Task: estimate the r²SCAN+rVV10 result for Rb2UPuS4 in P2/m, No. 10.
Answer: Rb 4p PDOS per atom integrated over occupied states 6.0, occupied Rb 4p band center relative to the Fermi level -12.39 eV, U 6d PDOS per atom integrated over occupied states 2.0, U 5f PDOS per atom integrated over occupied states 3.1, occupied U 5f band center relative to the Fermi level -0.63 eV and Pu 6d PDOS per atom integrated over occupied states 2.0

Task: estimate the r²SCAN+D3(BJ)+SOC result for ZrTi2AgN in P4/mmm, No. 123.
Answer: density of states within about 0.4 eV of the Fermi energy 0.730 states/eV per atom

Q: What does MACE-MPA-0 (machine-learned potential) give for Ta3NbNi2Si4 in Cm, No. 8?
A: The modulus of rigidity (Hill average) is 132.9 GPa, the Hill-averaged Young's modulus is 334.2 GPa, the highest zone-center phonon frequency of the computed cell is 435.9 cm^-1, the energy relative to the composition-weighted average of Nb2NiSi2 and Ta2NiSi2 in their Immm forms is 1.093 meV/atom, the ν (Hill average) is 0.257 and the polycrystalline longitudinal sound velocity is 6.296 km/s.

Q: What does r²SCAN with HSE06 band edges give for Bi3Zr/a-HfO2 (remark: a learned potential made the glass; doubtful)?
A: The p-type SBH is 4.043 eV.

Q: What does r²SCAN+rVV10 with HSE06 band edges give for F-43m NiMnSb(111) on Fm-3m BaF2(111) (remark: this method failed a lab check: a barrier's change between two metals on one substrate)?
A: The n-type SBH is 2.00 eV and the p-type SBH is 6.84 eV.

Task: estimate the r²SCAN+rVV10 result for NpCl2F5 in P-1.
Answer: E(VB) − E(VB−1) in the spin channel of the valence-band maximum 0.14 eV

Q: What does r²SCAN+rVV10 give for the (011) surface of LiHSO4 in P2_1/c, No. 14 (terminated by HO over O)?
A: The computed E_gap at the surface is 6.30 eV.

Q: What does BEEF-vdW give for the (110) surface of IrRhZnSi in F-43m (6.3 Å film) (remark: doubtful)?
A: The density of states within about 0.2 eV of the Fermi energy is 0.489 states/eV per atom.

Task: estimate the r2SCAN meta-GGA result for Sr2CaPuO6 in P2_1/c, No. 14.
Answer: m_h* along b 3.6 m_e, hole effective mass at 19° from the c* axis 5.2 m_e and hole eff. mass (19° from a) 20 m_e

Measurements on C6H11NO2 (P21/c) find a volume of 8.11 Å³/atom (293 K, diffraction).
Task: estimate the r²SCAN+rVV10 result for C6H11NO2 in P21/c.
Answer: cell volume per atom 8 Å3/atom

Q: What does r2SCAN meta-GGA give for Zr4CoIr in I422, No. 97?
A: The average QTAIM charge of Zr is 1.02 e, the average QTAIM charge of Co is -1.55 e and the average QTAIM charge of Ir is -2.52 e.

Q: What does r²SCAN+SOC give for electrons in Sr2ScAlO5 in Ima2?
A: The maximum power factor per unit relaxation time (PF/τ) at 300 K is 3.0 ×10¹⁰ W/(m K² s), the maximum power factor per unit relaxation time (PF/τ) at 600 K is 8.1 ×10¹⁰ W/(m K² s) and the maximum power factor per unit relaxation time (PF/τ) at 900 K is 14 ×10¹⁰ W/(m K² s).

Q: What does DFT (PBEsol) give for Rh3Pb2S2 in R-3m, No. 166 (+1.6% equibiaxial strain in (0001))?
A: The density of states within about 0.2 eV of the Fermi energy is 0.584 states/eV per atom, the strain energy E_s is 5.782 meV/atom and the half-trace of the in-plane stress tensor (compression negative) is 2.961 GPa.

Q: What does HSE06 hybrid DFT give for Al on Zr's site next to interstitial H in monoclinic ZrO2 in P21/c?
A: The binding energy E_b (isolated defects minus complex) for Al(Zr)^{0} + H(i)^{1+} ⇌ (Al(Zr)-H(i))^{1+} is 0.40 eV, the binding energy E_b (isolated defects minus complex) for Al(Zr)^{1-} + H(i)^{1+} ⇌ (Al(Zr)-H(i))^{0} is 0.78 eV and the binding energy E_b (isolated defects minus complex) for Al(Zr)^{1-} + H(i)^{1-} ⇌ (Al(Zr)-H(i))^{2-} is 0.09 eV.

Q: What does HLE17 give for In7NP6 in I-4m2, No. 119?
A: The electron effective mass m* is 0.06 m_e.

Task: estimate the HSE06 hybrid DFT result for the random-alloy phase of Bi3SbGeTe7 in P-3m1, No. 164.
Answer: E_c(L) − E_VBM 1.03 eV, E_c(k ≈ (0.34, 0, 0.32)) − E_VBM 1.09 eV and E_c(k ≈ (0, 0.15, 0.13)) − E_VBM 1.13 eV

Task: estimate the HSE06 hybrid DFT result for C15H15NO6S in P-1, No. 2.
Answer: computed E_g (direct) 3.46 eV and computed E_gap with SO coupling 3.40 eV

Q: What does r²SCAN+rVV10 shifted to the HSE06 gap give for RaThAs2 in R-3m, No. 166?
A: The computed E_onset − E_g is 0.26 eV, the photon energy hν at the 10 per micron onset of direct absorption is 1.21 eV, the direct-transition absorption coefficient α(589 nm) is 20 per μm and the theoretical maximum power conversion efficiency of a 0.5 μm thick solar cell from direct absorption is 19.8 %.

Q: What does r²SCAN+rVV10 give for a film of PdCu3(100) on Ir2P(100)?
A: The work of separation per unit area is 4.37 J/m², the shortest nearest-neighbor distance across the interface is 2.52 Å and the Φ(PdCu3) − Φ(Ir2P) is -0.39 eV.

Task: estimate the r²SCAN+U result for Mn3FeO8 in P63mc.
Answer: effective mass of holes in the a–b plane 11 m_e and m*_h,∥c 25 m_e

Q: What does r²SCAN and HSE06 give for Na5GdMo4O16 in I4_1/a, No. 88?
A: The strongest infrared line wavenumber is 767 cm^-1, the integrated molar absorption coefficient of the strongest IR band is 4901 km/mol, the total IR intensity is 15207 km/mol and the maximum polar LO phonon wavenumber is 951 cm^-1.

Q: What does r²SCAN+rVV10 give for Fr2PuSe3 in C2/m?
A: The formation enthalpy is -1.5 eV/atom.

Task: estimate the DFT (PBEsol) result for PbSi6C2Ge5 in R3m.
Answer: cell volume per atom 19 Å3/atom

Task: estimate the HSE06+BSE result for CsRbPdH4 in I-4m2, No. 119.
Answer: first bright exciton energy E_X 2.652 eV

Task: estimate the DFT (PBEsol) result for the (151) surface of K2Pt8P in Amm2, No. 38.
Answer: surface energy per unit area 1.2 J/m²

Q: What does r²SCAN+U give for LiInUBr6 in P-31c, No. 163?
A: The fully spin-polarised energy range at the top of the valence band is 0.21 eV and the E_CBM(opposite spin) − E_CBM is 1.04 eV.

Q: What does r²SCAN+rVV10 give for InSnCl3 in R3c, No. 161?
A: The energy separation between the two highest valence bands is 0.00 eV.

Q: What does r2SCAN meta-GGA give for YNi2RuGa4 in R-3m?
A: The Y-4d N(E_F) per eV per Y atom is 0.52, the Ni-3d N(E_F) per eV per Ni atom is 0.46, the Ru-4d N(E_F) per eV per Ru atom is 0.66, the Ga-4s N(E_F) per eV per Ga atom is 0.032 and the Ga-4p N(E_F) per eV per Ga atom is 0.23.

Task: estimate the r²SCAN+U shifted to the HSE06 gap result for NaBaFeAmO6 in F-43m, No. 216.
Answer: direct-transition absorption coefficient α(589 nm) 0.51 per μm and theoretical maximum power conversion efficiency of a 0.5 μm thick solar cell from direct absorption 23.1 %

Q: What does PBEsol+DMFT give for CoNiPd2 in P-6m2, No. 187?
A: The long-time d-shell moment in the paramagnet (maximum over sites) is 1.786 μB and the maximum short-time (τ = 0) d-shell moment is 1.965 μB.

Task: estimate the HSE06 hybrid DFT result for a nearest-neighbor Mg(Cu)–Mg(Cu) pair in Cu2O in Pn-3m, No. 224 (remark: the host may rearrange around Mg_Cu–Mg_Cu(0)).
Answer: binding energy E_b (isolated defects minus complex) for E_F at midgap 0.76 eV and binding energy E_b (isolated defects minus complex) for neutral pair from neutral constituents 1.86 eV

Q: What does optPBE-vdW give for MgTiCu4 in F-43m, No. 216 (remark: without LO-TO splitting)?
A: The ω_max(Γ) is 324 cm^-1.